HSE06+BSE gives C4H8N2O3 (No. 4) (at 2 gigapascals) a binding energy of the lowest direct exciton of 2.735 eV, an energy of the lowest bright exciton of 5.232 eV and a refractive index at 589 nm with excitons of 1.746.
r2SCAN meta-GGA gives LuAg4 (I4/m) an elastic constant (C16) of -11.2 GPa.
r2SCAN meta-GGA predicts that the (110) anti-ReO3 Cu3N surface (terminated by 2 Cu over CuN and, on the other side, terminated by CuN over 2 Cu) has a mean surface energy of 1.29 J/m² and a mean tensile surface stress averaged over directions of 1.2 N/m.
r2SCAN meta-GGA predicts that zeolite Li-A(BW) (LiAlSiO4·H2O) has a mean on site force constant (Li) of 83 N/m, a mean on site force constant (Al) of 473 N/m, a mean on site force constant (H) of 279 N/m, a mean on site force constant (Si) of 771 N/m and a mean on site force constant (O) of 394 N/m.
r2SCAN+rVV10 predicts that non-crystalline (In2O3)0.477(GeO2)0.385(Al2O3)0.062(SnO2)0.077 (remark: a learned potential made the glass) has a density of 6.055 g/cm³, a Young's modulus of 105.299 GPa, a mean coordination of the cations of 5.350, a mean bond length of 2.054 Å and a formation energy of -1.885 eV/atom.
HSE06 hybrid DFT gives AtI (No. 63) a calculated least direct gap of 2.08 eV, a calculated band gap with spin-orbit coupling of 1.39 eV and a calculated least direct gap with spin-orbit coupling of 1.94 eV.
r2SCAN meta-GGA gives CaSrSb (No. 139) a formation energy of -1.11 eV/atom.
r2SCAN meta-GGA predicts that tetragonal CdCu2GeSe4 (under biaxial strain of -1% in the (001) plane) has a calculated smallest direct gap of 0.163 eV. Experimentally, unstrained CdCu2GeSe4 (I-42m) has a band gap of 1.14 eV (powder, external quantum efficiency edge).
r2SCAN+U predicts that NH4CuCl3 (No. 115) has a mean Bader charge (N) of -1.14 e, a mean Bader charge (H) of 0.49 e, a mean Bader charge (Cu) of 0.95 e and a mean Bader charge (Cl) of -0.59 e.
HSE06+SOC predicts that hole-type charge carriers in InS (No. 58) has a Seebeck coefficient at 300 K (doping 1e+18 per cm³) of 491 μV/K, a Seebeck coefficient at 300 K (doping 1e+19 per cm³) of 296 μV/K, a Seebeck coefficient at 300 K (doping 1e+20 per cm³) of 123 μV/K and a Seebeck coefficient at 300 K (doping 1e+21 per cm³) of 31 μV/K.
r2SCAN meta-GGA gives Zr2CuAl3 (P6/mmm) an electrons per atom (filled shells, Zr 4d) of 3.2, a band centre from the Fermi level (filled shells, Zr 4d) of -2.02 eV, an electrons per atom (filled shells, Cu 3d) of 9.7, a band centre from the Fermi level (filled shells, Cu 3d) of -3.33 eV, an electrons per atom (filled shells, Al 3p) of 2.3 and a band centre from the Fermi level (filled shells, Al 3p) of -3.01 eV.
r2SCAN meta-GGA predicts that GaCuOS (No. 14) has a volume of 16.8 Å³/atom.
r2SCAN meta-GGA gives AlAg7F12 (No. 2) an elastic constant (C45) of -2.2 GPa, an elastic constant (C46) of -2.8 GPa and an elastic constant (C56) of 3.4 GPa.
r2SCAN meta-GGA gives Cu6RhNi (No. 38) a resistivity times mean free path along worst axis of 16.7 ×10⁻¹⁶ Ω m².
r2SCAN meta-GGA gives Ti13Ga3B20 (P-6m2) a bulk modulus of 212 GPa.
r2SCAN with HSE06 band edges gives N on the Sb site (N_Sb) in half-Heusler RhZrSb a zero phonon line (hole capture at charge -2) of 0.79 eV, a relaxation energy (hole capture at charge -2) of 0.18 eV, a mean phonon energy (hole capture at charge -2) of 15 meV, a lower bound on the Huang Rhys factor (hole capture at charge -2) of 11.9, a classical barrier to nonradiative capture (hole capture at charge -2) of 0.52 eV and an emission peak if radiative (hole capture at charge -2) of 0.61 eV.